Calculated properties

Crystal; Space group; System; observed; Theory; Remark; Result
TaWNb₂; F4̄3m, #216; -; -; r2SCAN; without LO-TO splitting; highest phonon wavenumber at q = 0 (without LO–TO splitting) 227 cm^-1
TiRe2; I4/mmm; -; -; r2SCAN; -; "ρ_calc 15.63 g cm⁻³; energy above the lowest-energy combination of other phases 11 meV/atom; atomisation energy per atom 6.98 eV per atom; density of states at the Fermi level 0.51 per eV per atom"
W₂Ge₃; I4/mmm, #139; -; -; LDA; -; calculated energy gap 0.00 eV
perovskite KTO; -; -0.75% biaxial strain parallel to (001); unstrained KTaO3 (Pm-3m): band gap = 3.6 eV (powder, diffuse reflectance absorption spectroscopy); SCAN; -; calculated energy gap 2.55 eV
beta-cobalt; -; -; volume = 11.17 Å³/atom (diffraction); revPBE; -; mean atomic volume 11.2 Å³ per atom
FeAlF₅; C2/c, #15; -; -; r²SCAN+U; -; "largest atom-resolved magnetic moment 3.42 μ_B; μ_0M_s 0.00 T; ferromagnetic stabilization energy relative to the lowest competing magnetic order -1 meV per magnetic atom"
Sc₃Mg; P6₃/mmc, #194; -; -; r2SCAN; -; E_form 0.01 eV per atom
MgMn₂As₂; P3̄m1, #164; -; -; r²SCAN+rVV10; -; "largest atom-resolved magnetic moment 3.97 μ_B; μ_0M_s 0.00 T; ferromagnetic stabilization energy relative to the lowest competing magnetic order -355 meV per magnetic atom"
K₂CaMgP₂; Ibam, #72; -; -; HSEsol; -; calculated energy gap 2.26 eV
zincblende Si₀.₅Ge₀.₅; -; -0.8% biaxial strain parallel to (001); Si0.5Ge0.5 (diamond-type random alloy, Fd-3m): highest zone-centre phonon = 490 cm⁻¹ (film, 300 K, Raman scattering); PBE; without LO-TO splitting; highest phonon wavenumber at q = 0 (without LO–TO splitting) 404 cm^-1
LiMoF₄; Cmmm, #65; -; -; r2SCAN; -; "ρ_calc 4.27 g cm⁻³; atomisation energy per atom 4.58 eV per atom"
TiWAlC; P-6m2; -; -; PBEsol; -; "minimum optical phonon frequency ω_min at the Γ point (imaginary modes negative) 68.28 cm^-1; ρab (phonon-limited, 300 K) 35.23 uOhm cm; c-axis electron-phonon resistivity at room temperature 66.78 uOhm cm; electron-phonon coupling strength λ 0.476; average distance an electron travels between collisions at room temperature 3.654 nm"
ThMoB₄; Cmmm, #65; -; -; PBE; -; magnetic moment per atom 0.00 Bohr magnetons per atom
(1 0 0) La₂Si₃N₄O₃ surface; P4̄2₁m, #113; slab thickness = 3.9 Å; -; vdW-DF-cx; -; conduction band minimum below the vacuum level 1.64 eV
Tl₂ZnGeSe₄; I4̄2m, #121; -; -; r²SCAN+rVV10; -; calculated energy gap 0.73 eV
CdSe; P63/mmc; -; -; revPBE+D3(BJ); -; density of states N(E) averaged over approximately EF ± 0.2 eV 0.013 states/eV per atom
AgBiO₂; P2₁/m, #11; -; -; r2SCAN; -; calculated energy gap 1.26 eV
indium (In); I4/mmm, #139; sheared by +3% between the [001] and [100] axes; unstrained In (I4/mmm): band gap = 0 eV (a metal, no gap); PW91; -; calculated energy gap 0.00 eV
Ca₃PN; R3̄c, #167; -; -; r²SCAN+rVV10; -; calculated direct band gap 1.35 eV
Mg2Mn3Ni8Sn3; Pm-3m; -; -; r2SCAN; -; E_form -0.22 eV per atom
vacancy-ordered double perovskite Rb2ZrCl6; Fm-3m; on the lattice of Rb2TiCl6; -; PBE; doubtful; electron effective mass 1.64 mₑ
Hf₂TaSe₂S₄; R3̄m, #166; -; -; r2SCAN; -; calculated energy gap 0.00 eV
Na3BN2; P42/mnm; -; -; a learned potential, harmonic, on a structure that the potential relaxed and DFT didn't; -; "MLIP-predicted lowest ω_opt(Γ) (< 0 if imaginary) 35 cm^-1; ML-potential frequency of the top Gamma-point phonon excluding the LO shift 1637 cm^-1; lowest phonon frequency at cell-doubling wavevectors from a machine-learning potential (negative if imaginary) -85 cm^-1; wavenumber of the largest imaginary mode from a machine-learned force field (written as negative, 0 if absent) -85 cm^-1; MLIP maximum phonon frequency 1695 cm^-1"
TeO2; P21/c; -; TeO2 (paratellurite, P41212): density = 6.043 g/cm³ (from unit cell); rev-vdW-DF2; -; "ρ_calc 5.73 g cm⁻³; energy above the lowest-energy combination of other phases 7 meV/atom"
Zn₂GaSe₂; Pmm2, #25; -; -; r²SCAN+rVV10; -; magnetic moment per atom 0.00 Bohr magnetons per atom
(101̄0) hexagonal close-packed aluminum surface; -; -; Al (fcc, Fm-3m): mean surface energy = 1.085 J/m² (polycrystal); r2SCAN; -; specific surface energy 0.86 J/m2
Li₄O(O₂); C2/m, #12; -; -; r2SCAN; -; "ρ_calc 2.13 g cm⁻³; energy above the lowest-energy combination of other phases 25 meV/atom; atomisation energy per atom 3.82 eV per atom"
Y₂O₂(O₂); C2/m, #12; -; -; r²SCAN+rVV10; -; E_form -3.10 eV per atom
BrCl; Cmcm; -; -; r²SCAN+rVV10; -; mean atomic volume 28.1 Å³ per atom
sodium chromate (Na₂CrO₄); Cmcm, #63; -; -; r2SCAN; doubtful; electron effective mass 3.40 mₑ
NaLuP2S6; P-1; -; -; r2SCAN; -; "ρ_calc 3.37 g cm⁻³; energy above the lowest-energy combination of other phases -26 meV/atom; atomisation energy per atom 4.04 eV per atom"
TiO2; P3121; -; TiO2 (anatase, I41/amd): smallest direct gap = 3.5 eV; HSE06; -; calculated Eg^dir 4.969 eV